Computed values

hexagonal Y₃NiAl₃Si₂ in P6̄2m by PBE -> formation energy from the elements -0.73 eV atom⁻¹
LiFeO2 in P4/mmm by r²SCAN+U -> density 4.57 g/cm3; vs experiment: LiFeO2 (cubic, Fm-3m): density 4.368 g/cm³ (single crystal)
3C-SiC in F4̄3m, +1% equibiaxial strain in (110) by GFN1-xTB (tight binding) -> volume per atom 11.4 Å3/atom; vs experiment: unstrained SiC (F-43m): volume 10.35 Å³/atom (diffraction)
monoclinic RbCr₅Te₂Se₆ in C2/m by r2SCAN -> density 5.36 g/cm3, ΔE vs. competing phases 7 meV/atom, E_coh per atom 3.56 eV atom⁻¹